Ag2Al2Y (space group I4/mmm, #139) was studied in DFT (r2SCAN), where its volume equals 20.0 Å³ per atom.
Within MACE-MPA-0 (machine-learned potential), CNi2P2Sr2 (space group C2/m, #12) is found to have a volume of 18.3 Å³ per atom.
Within DFT (r2SCAN), GeIr2SbTaZr (space group P-4m2, #115) is found to have a volume of 19.5 Å³ per atom.
Within DFT (r2SCAN), RuSi3 (space group P1, #1) is found to have a volume of 15.6 Å³ per atom.
Within DFT (r2SCAN), Ag4Ca3In2 (space group C2/m, #12) is found to have a volume of 24.6 Å³ per atom.
C4GeSn5 (space group Cm, #8) was studied in hybrid DFT (HSE06), where its volume equals 17.9 Å³ per atom.
Within PET-MAD-S 1.6 (machine-learned potential), CdGeS4Tl2 (space group I-42m, #121) is found to have a volume of 25.2 Å³ per atom.
LuNb3O24P6 (space group R3, #146) was studied in DFT (r2SCAN), where its volume equals 14.6 Å³ per atom.
PtSSe (space group C2/m, #12) (+2.4% biaxial strain in the (100) plane) was studied in optPBE-vdW, where its volume equals 23.1 Å³ per atom.
Mo17N36Os (space group Cm, #8) was studied in DFT (r2SCAN), where its volume equals 9.5 Å³ per atom.
Within DFT (r2SCAN), Au5Pb (space group R32) is found to have a volume of 19.2 Å³ per atom.
M-O4TaY (+1% uniaxial strain along [100]) was studied in r²SCAN+SOC, where its volume equals 12.3 Å³ per atom. Experiment gives unstrained O4TaY (P2/c) a volume of 12.21 Å³/atom (diffraction).
Within HSEsol, PdSb2 (space group Pnnm, #58) is found to have a volume of 22.9 Å³ per atom. In the lab, PdSb2 (Pa-3) shows a volume of 22.45 Å³/atom (diffraction).
Within DFT (PBEsol), CdMgO5Zn3 (space group P1, #1) (-1.2% uniaxial strain along [010]) is found to have a volume of 12.6 Å³ per atom.
Within hybrid DFT (HSE06), Ag3Au3CaLa2 (space group P-62m, #189) is found to have a volume of 24.5 Å³ per atom.
CrHgMo6N28Si14 (space group P-6, #174) was studied in DFT (r2SCAN), where its volume equals 13.8 Å³ per atom.